Calculated properties

BeZn3S4 (I-42m) was studied in a hybrid's calculation of manganese's light (HSE06 ΔSCF on r²SCAN+U's structure, scaled to measurement), where its Eem(Mn²⁺) equals 2.052 eV.
Within HSE06, Bi2S3O12 (C2/c) is found to have a calculated minimum vertical gap between the valence and conduction bands of 6.05 eV.
An interstitial Fe atom (Fe_i) in Dy2O3 (Ia-3) was studied in HSE06, where its PL FWHM (300 K, hole capture, initial charge +1) equals 0.65 eV.
MoO2F (P4/mbm) was studied in r²SCAN+rVV10, where its mean atomic volume equals 14.1 Å³ per atom.
La6PtSe5 (C2/m) was studied in r²SCAN+rVV10, where its elastic stiffness C44 equals 42.4 GPa, its elastic stiffness C55 equals 46.5 GPa, its elastic stiffness C66 equals 34.5 GPa, its elastic stiffness C15 equals -15.2 GPa, its elastic stiffness C25 equals 17.0 GPa and its elastic stiffness C35 equals 1.1 GPa.
Within r²SCAN+U+rVV10, Fe2CdKBr8 (C2/m) is found to have a density of electronic states at εF of 0.48 per eV per atom.
Within r²SCAN with HSE06 band edges, ErSi on a BeTe(001) substrate (remark: this method failed a lab check: a barrier's change between two contacts on one III–V crystal; this method failed a lab check: a barrier's change between two nitrides or other such compounds on Si or Ge; 4f levels left out) is found to have an electron injection barrier of 1.37 eV and a hole injection barrier of 1.04 eV.
Within r²SCAN+SOC, Tc2RaO8 (C2/m) is found to have a hole-band spin splitting of 0.00 meV, a valence-band spin-splitting strength αv of 0.00 eV Å, a spin-splitting energy ΔE (CB) of 0.00 meV and a CB spin-splitting coefficient α of 0.00 eV Å.
Within r2SCAN, AgPdSc4 (F-43m) is found to have a nearest-neighbour Sc–Pd distance of 2.70 Å and a nearest-neighbour Sc–Ag distance of 2.91 Å.
Within r²SCAN+rVV10, C10H16N2O8 (P-1) is found to have a mean on-site interatomic force constant (IFC) for C of 831 N/m, a mean on-site interatomic force constant (IFC) for H of 230 N/m, a mean on-site interatomic force constant (IFC) for O of 443 N/m and a mean on-site interatomic force constant (IFC) for N of 972 N/m.
Ga2InBAs4 (R3m) (ε_biax = -0.8% in the (0001) plane) was studied in PET-MAD-S 1.6 (machine-learned potential), where its frequency of the lowest Γ-point optical mode (negative values denote imaginary frequencies) equals 43.22 1/cm.
CoAsTe (Pbca) was studied in HSE06, where its calculated band gap Eg equals 0.60 eV.
PdNbSi (Pnma) (ε_biax = -2.4% in the (010) plane) was studied in PBEsol (remark: doubtful: the average over energy may be far from the value at the Fermi level itself, and can even change the other way), where its mean density of states in a window of roughly ±0.4 eV centred on EF equals 0.570 states/eV per atom.
The (111) facet of GaSc3O6 (Ia-3) was studied in r2SCAN, where its E_surf equals 1.04 J m⁻².
Within r2SCAN, Lu2Pb2O5 (P-4m2) is found to have an incompressibility of 42 GPa.
Within rVV10, Ir4Se3SF4 (R3m) is found to have a CBM effective mass of 1.09 m_e.
Mn3MoB4 (Pm) was studied in r2SCAN, where its shear modulus equals 180 GPa and its tensile modulus equals 425 GPa.
BaNa2SiSe4 (I-42m) was studied in HSE12s, where its calculated smallest valence-to-conduction band gap at the same k-point equals 3.203 eV.
SnCrZnSe4 (Imma) was studied in r2SCAN, where its plasma energy ħω_p equals 2.51 eV, its Fermi-surface rms average of vF equals 3.83 ×10⁵ m/s, its ρ·λ equals 32.5 ×10⁻¹⁶ Ω m², its plasma frequency along the direction where it is lowest equals 2.47 eV, its maximum plasma frequency equals 2.59 eV and its best-axis ρλ equals 29.7 ×10⁻¹⁶ Ω m².
Electron transport in Zn4B6O13 (I-43m) was studied in HSE06+SOC, where its maximum power factor divided by relaxation time at 300 K equals 3.2 ×10¹⁰ W/(m K² s), its maximum power factor divided by relaxation time at 600 K equals 8.5 ×10¹⁰ W/(m K² s) and its maximum power factor divided by relaxation time at 900 K equals 14 ×10¹⁰ W/(m K² s).
The (011) facet of AgDySe2 (P212121) (terminated by Ag over Se, from the bulk band edges) was studied in HSE06 (remark: 4f levels left out), where its E_vac − E_CBM equals 3.76 eV.
Ti2TaP (Cmcm) was studied in r2SCAN, where its nearest-neighbour Ti–P distance equals 2.48 Å and its nearest-neighbour Ta–P distance equals 2.62 Å.
NiFe3B2 (Fmm2) was studied in r2SCAN, where its shear modulus equals 143 GPa, its tensile modulus equals 359 GPa, its transverse contraction ratio equals 0.26, its mass density equals 7.62 g/cc, its B equals 248 GPa and its universal anisotropic index equals 0.07.
Within r2SCAN, MnTl2Na2O6 (C2/m) is found to have a main component Vzz of the EFG tensor at Mn of -1.53 ×10²¹ V/m², a Mn quadrupolar asymmetry parameter ηQ of 0.17, a magnitude of CQ(Mn) of 12.2 MHz and a position of the highest-frequency peak in the manganese NQR spectrum of 3.64 MHz.
Within r²SCAN+rVV10, CrLiP2Se6 (C2) is found to have a Weiss temperature θW of 68 K.
Zn2HgCdTe4 (P-42m) was studied in GW (G₀W₀@PBEsol), where its calculated band gap Eg equals 1.04 eV.
Within r²SCAN+rVV10, Sr2H2IBr (P4mm) is found to have a CBM effective mass of 0.52 m_e.
Ga2IrSr8 (C2/m) was studied in r2SCAN, where its ε′(633 nm) equals -2.6 and its ε2 at 633 nm equals 14.
VB2 on a GaN(10-10) substrate was studied in r2SCAN, where its interfacial energy equals 2.06 J m⁻².
Within the study of doping limits (r²SCAN, against HSE06's band edges), In8Ba8O19 (Cm) is found to have an n-type doping limit (E_CBM − EF) of 0.50 eV and a p-type pinning energy relative to the VBM of 1.07 eV.
Within r²SCAN+D3(BJ)-ATM, CdCs2Cl2Br2 (I4/mmm) is found to have a formation energy of -1.93 eV/atom.
A Zn atom occupying a Si lattice site (ZnSi) in thortveitite (Sc2Si2O7) (1 out of 8) was studied in PBE0-1/3, where its calculated width of the largest electronic gap close to EF equals 3.837 eV, its calculated energy gap between occupied and unoccupied states equals 3.823 eV, its M_tot per cell equals 2 μB and its max. atomic spin moment ms equals 0.849 μB.